Ba2Ta6O15(TeO3)2 [C2/m] | r2SCAN+SOC | r²SCAN energy gap with spin-orbit interaction 3.31 eV
Lu5As2O10Cl [C2/m] | r2SCAN+SOC | r²SCAN energy gap with spin-orbit interaction 3.38 eV
C6H11AlCl2O [P-1] | r2SCAN+SOC | r²SCAN energy gap with spin-orbit interaction 6.46 eV
TlCaSeI [R3m] | r2SCAN+SOC | r²SCAN energy gap with spin-orbit interaction 2.13 eV
Li3Ra2TaN4 [C2/c] | r2SCAN+SOC | r²SCAN energy gap with spin-orbit interaction 2.67 eV
Sr2AlH7 [C2/c] | r2SCAN+SOC | r²SCAN energy gap with spin-orbit interaction 3.58 eV
PbInBr2Cl [Cmcm] | r2SCAN+SOC | r²SCAN energy gap with spin-orbit interaction 1.94 eV
strontium selenate [Cmcm] | r2SCAN+SOC | r²SCAN energy gap with spin-orbit interaction 4.68 eV
Y3PO3 [C2/m] | r2SCAN+SOC | r²SCAN energy gap with spin-orbit interaction 1.67 eV
CdSc2Se4 [Fd-3m] | r2SCAN+SOC | r²SCAN energy gap with spin-orbit interaction 0.74 eV
iridium triarsenide [Im-3] | r2SCAN+SOC | r²SCAN energy gap with spin-orbit interaction 0.42 eV
LiNbOsGe [F-43m] | r2SCAN+SOC | r²SCAN energy gap with spin-orbit interaction 0.45 eV
C3H5N9 [P-1] | r2SCAN+SOC | r²SCAN energy gap with spin-orbit interaction 3.52 eV
C12H14N4O4 [P-1] | r2SCAN+SOC | r²SCAN energy gap with spin-orbit interaction 1.80 eV
Rb3Tl2AgCl6 [C2/m] | r2SCAN+SOC | r²SCAN energy gap with spin-orbit interaction 3.62 eV
α-PbO2-type titanium dioxide | r2SCAN+SOC | r²SCAN energy gap with spin-orbit interaction 3.05 eV; vs experimental value: TiO2 (Pbcn): band gap 3.18 eV (powder, nanostructure, valence-loss EELS and UV-VIS diffuse reflectance)
Ba4Ce3O10 [I4/mmm] | r2SCAN+SOC | r²SCAN energy gap with spin-orbit interaction 2.43 eV
AgZnInTe3 [Cm] | r2SCAN+SOC | r²SCAN energy gap with spin-orbit interaction 0.48 eV
ScSnF7 [P2_1/c] | r2SCAN+SOC | r²SCAN energy gap with spin-orbit interaction 6.22 eV
CaSbF5 [Pbcm] | r2SCAN+SOC | r²SCAN energy gap with spin-orbit interaction 5.23 eV
SrHf(AsO4)2 [C2/m] | r2SCAN+SOC | r²SCAN energy gap with spin-orbit interaction 4.63 eV
Li8Bi2PdO10 [C2/m] | r2SCAN+SOC | r²SCAN energy gap with spin-orbit interaction 1.48 eV
AgGaSiS4 [I-4] | r2SCAN+SOC | r²SCAN energy gap with spin-orbit interaction 2.81 eV
ordered K0.75Li0.25Si [Pnma] | r2SCAN+SOC | r²SCAN energy gap with spin-orbit interaction 1.94 eV